[HSE06+D3(BJ)] monoclinic C8H6Se2 in P21/c, monoclinic: lowest optical phonon at the zone centre (negative if imaginary) = 31.28 cm⁻¹
[r²SCAN+rVV10] CsScP2SeS6 in C2: quadrupole coupling size (Sc) = 4.99 MHz, highest NQR line (Sc) = 1.02 MHz, field gradient Vzz (P) = 2.50 ×10²¹ V/m², field gradient's asymmetry (P) = 0.21, field gradient Vzz (Se) = -49.4 ×10²¹ V/m², field gradient's asymmetry (Se) = 0.39
[r²SCAN with HSE06 band edges] Bi3In4S10 in P-1, S vacancy, site 2i at 0.37 0.52 0.9, in the growth that favours it most (remark: further charges may be stable): formation energy with Fermi level at valence band top (charge -2) = 2.92 eV
[r²SCAN] Ba3LaRhO6 in R-3c, at 300 K: median free path (heat carriers) = 30 nm, median speed (heat carriers) = 2.5 km/s, median lifetime (heat carriers) = 9.4 ps
[r²SCAN] monoclinic TiPd3In in C2/c, monoclinic: states at the Fermi level = 0.54 per eV per atom
[r²SCAN+rVV10] cubic BaF2(111)/orthorhombic YCuS2(101), coincidence cell 3: work of separation = 0.644 J/m², shortest distance across = 2.02 Å, interface dipole = -1.31 eV
[r²SCAN+U] triclinic Ho2Cu(SO4)2(TeO3)2 in P-1, triclinic: energy of formation = -2.1 eV/atom
[HSE] trigonal TlNpVBr6 in P-31c, trigonal: sizes of the largest moments within atomic spheres (Np) = 3.77 μB, sizes of the largest moments within atomic spheres (V) = 2.59 μB
[r²SCAN] tetragonal Fe4Pd5Ag in P4/mmm, tetragonal: resistivity times mean free path along worst axis = 14.3 ×10⁻¹⁶ Ω m², spin polarisation of current = 49 %
[r²SCAN] BaSi6ON8 in Imm2, (010) surface, ending in 2 N over N: outer atoms move out from slab middle (N) = -0.23 Å
[r²SCAN] La2PoO2 in I4/mmm: energy of formation = -3.2 eV/atom
[r²SCAN] orthorhombic La3Mg4Ni4 in Immm, orthorhombic: interband ε2 (0.5 eV) = 106, interband ε2 (0.75 eV) = 65, interband ε2 (1 eV) = 44, interband ε2 (1.25 eV) = 29, interband ε2 (1.5 eV) = 25, interband ε2 (2 eV) = 19
[r²SCAN] cubic Co21Sn2B6 in Fm-3m, cubic: mean phonon frequency = 262 cm-1, Debye temperature of the mean phonon frequency = 503 K, zero point energy = 48.8 meV/atom, isochoric specific heat at 298 K = 0.403 J/(g K)
[MACE-MPA-0 (machine-learned potential)] tetragonal Ta2Pb in I4/mmm, tetragonal (remark: without LO-TO splitting): top optical phonon = 133 cm-1
[r²SCAN] Ni3Cu7 in R-3m: energy of formation = 0.0 eV/atom
[r²SCAN] monoclinic TiMo4Cr in C2/m, monoclinic: states at the Fermi level = 0.55 per eV per atom
[r²SCAN] La2Pd2Ag3 in C2/m: elastic constant (C44) = 33.2 GPa, elastic constant (C55) = 26.7 GPa, elastic constant (C66) = 25.5 GPa, elastic constant (C15) = -2.3 GPa, elastic constant (C25) = 7.9 GPa, elastic constant (C35) = -3.7 GPa
[sX-LDA] HfGe in Fm-3m: theoretical band gap = 0.0 eV; vs experiment: HfGe (Pnma): band gap 0 eV (metallic, no gap)
[HSE] Ruddlesden–Popper K2La2Ti3O10: electronic permittivity = 4.24, refractive index = 2.06, birefringence = 0.112, reflectance below the gap = 0.120, electronic polarisability = 27.7 Å³ per formula unit
[r²SCAN+D3(BJ)] triclinic C10H2F4O2S in P-1, triclinic, P = 2 GPa: lattice constant a = 5.420 Å, density = 2.202 g/cm³, mean distance to the nearest neighbour = 1.307 Å, shortest distance from S to its first shell of neighbours = 1.711 Å, longest distance from S to its first shell of neighbours = 1.713 Å; vs experiment: C10H2F4O2S (P-1): a = 5.802 Å (single crystal, 120 K, single-crystal X-ray diffraction, on the paper's own axes)
[r²SCAN] Y3Ir2Sn4 in C2/m: states at the Fermi level = 0.41 per eV per atom
[r²SCAN] trigonal ScZrSnC in P-3m1, trigonal (remark: doubtful: the k-mesh, or the interpolation on it, may be too coarse): resistivity from phonons at 300 K (in the basal plane) = 25.32 μΩ cm, electron-phonon coupling constant λ = 0.415, electrons' mean free path at 300 K = 5.260 nm
[r²SCAN] YPd2Cu2Ag in Imm2: shear modulus = 52.7 GPa, Young's modulus = 139 GPa, Poisson ratio = 0.32, density = 9.19 g/cm³, hydrostatic bulk modulus = 131 GPa, universal anisotropy index = 0.18
[r²SCAN+SOC] orthorhombic ScRhSi2 in Pnma, orthorhombic (remark: The undoped crystal's own electrons and holes change the coefficient by 10 μV/K or more up to 10²¹ per cm³ at 300 K, up to 10²¹ at 600 K and up to 10²¹ at 900 K, and the second set's often at heavier doping and lower temperature too. Those values hang on the overlap, and on giving electrons and holes the same relaxation time. HSE06 gives these bands no gap): undoped Seebeck coefficient (a, 300 K) = -5 μV/K, undoped Seebeck coefficient (a, 600 K) = -3 μV/K, undoped Seebeck coefficient (a, 900 K) = 1 μV/K, undoped Seebeck coefficient (b, 300 K) = 5 μV/K, undoped Seebeck coefficient (b, 600 K) = 11 μV/K, undoped Seebeck coefficient (b, 900 K) = 14 μV/K
[r²SCAN] rhombohedral TaFe in R-3m, rhombohedral: shear modulus = 99 GPa, Young's modulus = 253 GPa; vs experiment: Ta0.5Fe0.5 (alloy, R-3m): Young's modulus 271 GPa (nanoindentation)
[r²SCAN] tetragonal Ba5Ag2Sn in I4/mcm, tetragonal: nearest neighbours (Ag–Ag) = 2.88 Å, nearest neighbours (Ba–Ag) = 3.53 Å, nearest neighbours (Ba–Sn) = 3.75 Å
[r²SCAN] cubic CdPo (cadmium polonide) in F-43m, cubic: energy of formation = -0.4 eV/atom
[r²SCAN] rhombohedral C4Cl3CoO4Sn in R3, rhombohedral (remark: doubtful: it includes the strain energy of another functional's geometry): energy of formation = -0.8 eV/atom
[r²SCAN with HSE06 band edges] rock-salt BaO in Fm-3m, interstitial Ba (remark: further charges may be stable): transition level above valence band (+1/0) = 3.32 eV, transition level below conduction band (+1/0) = 0.00 eV
[r²SCAN] orthorhombic ScPt3B in Pma2, orthorhombic: net moment = 0.0 μB/atom
[r²SCAN] monoclinic La2O2(SeO4) in C2/c, monoclinic, 600 K: lattice thermal conductivity within one 100 nm grain (a) = 1.3 W/(m K), lattice thermal conductivity within one 100 nm grain (b) = 2.0 W/(m K), lattice thermal conductivity within one 100 nm grain (c) = 2.1 W/(m K)
[r²SCAN+rVV10] Os(10-10)–single-layer MoSi2N4 interface: unrelaxed work of separation = 0.526 J/m², spacing = 2.982 Å, work function of the contact = 5.166 eV, change of vacuum level on adding the sheet = -1.155 eV